Crystal, Symmetry, Case, Theory, Remark, Result, experimental value
Ra4TeI5, Immm, -, r²SCAN+rVV10, -, free-carrier plasma frequency 1.66 eV; √⟨v_F²⟩ 3.86 ×10⁵ m/s; product of resistivity and mean free path 79.0 ×10⁻¹⁶ Ω m²; minimum plasma frequency 0.58 eV; ħω_p (max) 2.12 eV; ρλ along the most favorable axis 49.7 ×10⁻¹⁶ Ω m², -
Zr3Zn2Al4, "C2/m, #12", -, r²SCAN, -, imaginary part of the interband dielectric function at 3 eV 15; imaginary part of the interband dielectric function at 5 eV 12, -
Tb2O2Te (terbium oxytelluride), "I4/mmm, #139", -, r²SCAN, -, Pugh ratio (K/G) 2.00; longitudinal wave speed cL 4.21 km/s; transverse speed of sound 2.31 km/s; average sound velocity 2.57 km/s; ΘD 285 K; glass limit of κ_lat 0.68 W m⁻¹ K⁻¹, -
YLu2F3Br6, "C2/m, #12", -0.5% uniaxial strain parallel to [001], HSE06+D3(BJ), -, wavenumber of the lowest-lying optical phonon at the Brillouin zone centre (negative if imaginary) 41.06 1/cm, -
K8Bi3Ta5O24, "R-3m, #166", -, "G0W0@r²SCAN, with spin-orbit coupling where it matters, at 300 K", -, n-type DOS effective mass md* at the G₀W₀ level 0.65 mₑ, -
Nb4Co6SiGe, "P-6m2, #187", -, PBEsol, -, formation energy -0.46 eV atom⁻¹, -
TiSn3O8, "Immm, #71", -, r²SCAN, -, Pugh ratio (K/G) 2.11; longitudinal wave speed cL 7.44 km/s; transverse speed of sound 4.01 km/s; average sound velocity 4.48 km/s; ΘD 587 K; glass limit of κ_lat 1.7 W m⁻¹ K⁻¹, -
brannerite-type zinc metavanadate, -, -, GW (G0W0@r²SCAN), -, calculated direct gap Eg^dir 4.07 eV; Z_VBM 0.73; quasiparticle residue at the bottom of the conduction band 0.72; calculated band-gap energy (incl. SOC) 4.05 eV; calculated lowest direct bandgap including spin-orbit interaction 4.07 eV, "smallest direct gap 2.6 eV (powder, diffuse reflectance), band gap 2.09 eV (powder, diffuse reflectance)"
Cm2WN4, "Fddd, #70", -, r²SCAN, -, W-site Vzz -28.7 ×10²¹ V/m²; tungsten electric field gradient (EFG) asymmetry parameter 0.85; N-site Vzz -2.29 ×10²¹ V/m²; nitrogen electric field gradient (EFG) asymmetry parameter 0.79; abs(CQ) for N 1.13 MHz; highest N NQR frequency 1.07 MHz, -
R-3m LiPb(01-12) on P2/c InNbO4(010), -, -, r²SCAN+rVV10 with HSE06 band edges, this method failed a lab check: a barrier's change between two metals on one substrate, n-type barrier height 0.93 eV; p-type barrier height 3.94 eV, -
Ba2ZnHfSe5, "Cmc21, #36", -, r²SCAN+rVV10, -, abs(CQ) for Hf 1292 MHz; highest Hf NQR frequency 272 MHz, -
Sc4SnAsSe2, "P2/m, #10", -, r²SCAN, -, C_abs/V of a small sphere in water (400–700 nm) 16 μm²/μm³; C_abs/V of a small sphere in water (700–1350 nm) 7.4 μm²/μm³, -